Crystal & Symmetry & Case & Theory & Theoretical VBM–CBM gap [eV] & experimental value \\
\hline
TlPb$_3$O$_3$F & Pm, no. 6 & - & r²SCAN+rVV10 & 2.06 & - \\
Na$_2$LaBiS$_4$ & P2/m, no. 10 & - & hybrid DFT (HSE06) & 2.54 & - \\
CsRbTeF$_4$Br$_2$ & I$\bar{4}$m2, no. 119 & - & hybrid DFT (HSE06) & 3.30 & - \\
Sc2ZrZn & P4/mmm & - & DFT (r2SCAN) & 0.00 & - \\
KCuFeBr$_5$ & P1, no. 1 & - & r²SCAN+U+rVV10 & 0.54 & - \\
ZnAl$_2$Se$_4$ & P$\bar{4}$2m, no. 111 & - & MS2 & 2.62 & ZnAl2Se4 (I-4): band gap = 3.52 eV (13 K, optical energy gap) \\
Ni4BSi & P4/mmm & - & hybrid DFT (HSE06) & 0.00 & - \\
VNi$_3$Se$_4$ & P$\bar{4}$2m, no. 111 & (001)-plane biaxial strain: +2%, cell clamped out of plane & HSEsol & 0.00 & - \\
TlLa$_2$VMo$_2$O$_{12}$ & C2/c, no. 15 & - & G0W0 with spin-orbit coupling & 4.41 & - \\
KCuTe & Cmcm, no. 63 & - & r²SCAN+D3(BJ)-ATM & 1.83 & - \\
1T-HfSe$_2$ & - & - & r²SCAN+rVV10 & 0.79 & band gap = 1.13 eV (1T octahedral layered) \\
V$_2$Pt$_3$S$_6$Se$_4$ & P3m1, no. 156 & - & rev-vdW-DF2 & 0.00 & - \\